Task: estimate the r2SCAN result for TiCu4ZnGa2 (space group P4/mmm).
Answer: shear modulus of elasticity 53.6 GPa, modulus of elasticity 142 GPa, lateral contraction ratio ν 0.33, density 8.02 g/cm³, bulk modulus 138 GPa and universal elastic anisotropy (A_U) 1.5

Q: What does r2SCAN give for Ba3MgTiWO9 (space group P63mc)?
A: The shear modulus of elasticity is 64.6 GPa, the modulus of elasticity is 164 GPa, the lateral contraction ratio ν is 0.27, the density is 6.53 g/cm³, the bulk modulus is 120 GPa and the universal elastic anisotropy (A_U) is 0.23.

Q: What does r2SCAN+rVV10 give for C14H18N2O (space group P-1)?
A: The shear modulus of elasticity is 5.0 GPa, the modulus of elasticity is 13.1 GPa, the lateral contraction ratio ν is 0.31, the density is 1.31 g/cm³, the bulk modulus is 10.9 GPa and the universal elastic anisotropy (A_U) is 3.2.

Q: What does r2SCAN give for LaBiO3 (space group R-3)?
A: The shear modulus of elasticity is 25.0 GPa, the modulus of elasticity is 64.9 GPa, the lateral contraction ratio ν is 0.30, the density is 7.60 g/cm³, the bulk modulus is 45.9 GPa and the universal elastic anisotropy (A_U) is 2.3.

Q: What does r2SCAN give for Pt2B (space group Pnnm)?
A: The shear modulus of elasticity is 62.9 GPa, the modulus of elasticity is 174 GPa, the lateral contraction ratio ν is 0.38, the density is 17 g/cm³, the bulk modulus is 241 GPa and the universal elastic anisotropy (A_U) is 1.1.

Task: estimate the r2SCAN+U result for MgHgO2 (space group R-3m).
Answer: shear modulus of elasticity 29 GPa and modulus of elasticity 81 GPa

Task: estimate the r2SCAN+U+rVV10 result for CaCo2Mn4O12 (space group P1).
Answer: shear modulus of elasticity 55.9 GPa, modulus of elasticity 140 GPa, lateral contraction ratio ν 0.25, density 4.60 g/cm³, bulk modulus 69.8 GPa and universal elastic anisotropy (A_U) 6.0

Task: estimate the r2SCAN result for Hf3O3N2 (space group Cmcm).
Answer: shear modulus of elasticity 83 GPa and modulus of elasticity 218 GPa

Q: What does r2SCAN give for Gd5Lu3O12 (space group I212121)?
A: The shear modulus of elasticity is 63.4 GPa, the modulus of elasticity is 166 GPa, the lateral contraction ratio ν is 0.31, the density is 8.30 g/cm³, the bulk modulus is 148 GPa and the universal elastic anisotropy (A_U) is 0.09.

Task: estimate the r2SCAN+rVV10 result for AlSnSe2 (space group I4/mcm).
Answer: shear modulus of elasticity 14.7 GPa, modulus of elasticity 39.2 GPa, lateral contraction ratio ν 0.34, density 4.84 g/cm³, bulk modulus 39.9 GPa and universal elastic anisotropy (A_U) 3.0

Task: estimate the r2SCAN result for triclinic bismuth niobate.
Answer: shear modulus of elasticity 49 GPa and modulus of elasticity 123 GPa

Q: What does r2SCAN+rVV10 give for BaP2N4 (space group P6322)?
A: The shear modulus of elasticity is 81 GPa and the modulus of elasticity is 209 GPa.

Q: What does r2SCAN give for Sr2Ru2GeN (space group Immm)?
A: The shear modulus of elasticity is 37.0 GPa, the modulus of elasticity is 97.9 GPa, the lateral contraction ratio ν is 0.32, the density is 6.11 g/cm³, the bulk modulus is 82.4 GPa and the universal elastic anisotropy (A_U) is 2.8.

Q: What does r2SCAN+rVV10 give for ZnSn7O8 (space group R3)?
A: The shear modulus of elasticity is 16 GPa and the modulus of elasticity is 41 GPa.

Q: What does r2SCAN+rVV10 give for Rb2(C6HO4Cl2)2(C6H2O4Cl2)·6H2O (space group P-1)?
A: The shear modulus of elasticity is 11.1 GPa, the modulus of elasticity is 28.5 GPa, the lateral contraction ratio ν is 0.29, the density is 2.22 g/cm³, the bulk modulus is 20.8 GPa and the universal elastic anisotropy (A_U) is 2.7.

Q: What does r2SCAN give for Ba3Zn2Sn2 (space group C2/m)?
A: The shear modulus of elasticity is 13.2 GPa, the modulus of elasticity is 34.3 GPa, the lateral contraction ratio ν is 0.30, the density is 5.27 g/cm³, the bulk modulus is 28.3 GPa and the universal elastic anisotropy (A_U) is 0.87.

Task: estimate the r2SCAN result for Ba2Pd4AuGa3 (space group P-4m2).
Answer: shear modulus of elasticity 16.8 GPa, modulus of elasticity 47.2 GPa, lateral contraction ratio ν 0.40, density 8.53 g/cm³, bulk modulus 79.4 GPa and universal elastic anisotropy (A_U) 0.60

Task: estimate the r2SCAN result for Zr4AuSnC2 (space group P-6m2).
Answer: shear modulus of elasticity 59.1 GPa, modulus of elasticity 156 GPa, lateral contraction ratio ν 0.32, density 8.33 g/cm³, bulk modulus 145 GPa and universal elastic anisotropy (A_U) 0.39

Task: estimate the r2SCAN result for CaPdZn2Si (space group Imm2).
Answer: shear modulus of elasticity 27.2 GPa, modulus of elasticity 73.6 GPa, lateral contraction ratio ν 0.35, density 5.64 g/cm³, bulk modulus 81.8 GPa and universal elastic anisotropy (A_U) 0.87

Q: What does r2SCAN give for Bi2InNbO7 (space group Imma)?
A: The shear modulus of elasticity is 70.9 GPa, the modulus of elasticity is 185 GPa, the lateral contraction ratio ν is 0.31, the density is 8.09 g/cm³, the bulk modulus is 157 GPa and the universal elastic anisotropy (A_U) is 0.23.

Q: What does r2SCAN give for Mg6Sn2Ge (space group Immm)?
A: The shear modulus of elasticity is 39.4 GPa, the modulus of elasticity is 93.2 GPa, the lateral contraction ratio ν is 0.18, the density is 3.46 g/cm³, the bulk modulus is 48.9 GPa and the universal elastic anisotropy (A_U) is 0.03.

Q: What does r2SCAN give for CaPt3 (space group Pm-3m)?
A: The shear modulus of elasticity is 63 GPa and the modulus of elasticity is 168 GPa.

Task: estimate the r2SCAN+rVV10 result for LaBe2N2 (space group P4/mbm).
Answer: shear modulus of elasticity 92 GPa and modulus of elasticity 227 GPa

Q: What does r2SCAN give for ordered Cs0.5Li1.5Te (space group C2/m)?
A: The shear modulus of elasticity is 11 GPa and the modulus of elasticity is 27 GPa.

Task: estimate the r2SCAN result for ZrO2 (zirconia) (space group Pbca).
Answer: shear modulus of elasticity 70.1 GPa, modulus of elasticity 186 GPa, lateral contraction ratio ν 0.33, density 5.11 g/cm³, bulk modulus 178 GPa and universal elastic anisotropy (A_U) 0.81
As measured, it has a bulk modulus of 220 GPa (orthorhombic-I, powder, isothermal, high-pressure phase, extrapolated to zero pressure, K' assumed 5, diamond anvil cell XRD). As measured, ZrO2 (monoclinic, P21/c) has a shear modulus of 97 GPa (polycrystal, extrapolated to zero porosity). As measured, ZrO2 (phase not stated) has a Young's modulus of 190 GPa (298 K), a Poisson's ratio of 0.31 (298 K) and a density of 6.1 g/cm³ (ceramic, hot isostatically pressed).

Task: estimate the r2SCAN+rVV10 result for chalcopyrite CuInSe2 (space group I-42d).
Answer: shear modulus of elasticity 23 GPa and modulus of elasticity 61 GPa
When it is measured, the shear modulus is 21.81 GPa (polycrystal, 295 K, from pulse-echo speeds of sound) and the Young's modulus is 58.94 GPa (polycrystal, 295 K, from pulse-echo speeds of sound).

Q: What does r2SCAN give for Sc4Au3Sn (space group R-3m)?
A: The shear modulus of elasticity is 26.5 GPa, the modulus of elasticity is 72.1 GPa, the lateral contraction ratio ν is 0.36, the density is 9.05 g/cm³, the bulk modulus is 82.9 GPa and the universal elastic anisotropy (A_U) is 2.2.

Q: What does r2SCAN+U give for BaTi3(BO3)4 (space group C2)?
A: The shear modulus of elasticity is 55.7 GPa, the modulus of elasticity is 149 GPa, the lateral contraction ratio ν is 0.33, the density is 3.95 g/cm³, the bulk modulus is 135 GPa and the universal elastic anisotropy (A_U) is 1.5.

Task: estimate the r2SCAN+rVV10 result for C7H7Cl2NO2S (space group P-1).
Answer: shear modulus of elasticity 5.5 GPa, modulus of elasticity 14.3 GPa, lateral contraction ratio ν 0.31, density 1.77 g/cm³, bulk modulus 12.1 GPa and universal elastic anisotropy (A_U) 2.1

Task: estimate the r2SCAN result for MgAuAl3 (space group I4mm).
Answer: shear modulus of elasticity 36.8 GPa, modulus of elasticity 95.7 GPa, lateral contraction ratio ν 0.30, density 5.36 g/cm³, bulk modulus 79.5 GPa and universal elastic anisotropy (A_U) 0.81

Q: What does r2SCAN give for Ni3ZnAl2 (space group P4/mmm)?
A: The shear modulus of elasticity is 66.4 GPa, the modulus of elasticity is 177 GPa, the lateral contraction ratio ν is 0.33, the density is 7.00 g/cm³, the bulk modulus is 174 GPa and the universal elastic anisotropy (A_U) is 4.5.

Q: What does r2SCAN give for Zr2IrCu (space group Pmc21)?
A: The shear modulus of elasticity is 45.6 GPa, the modulus of elasticity is 125 GPa, the lateral contraction ratio ν is 0.37, the density is 10 g/cm³, the bulk modulus is 152 GPa and the universal elastic anisotropy (A_U) is 1.1.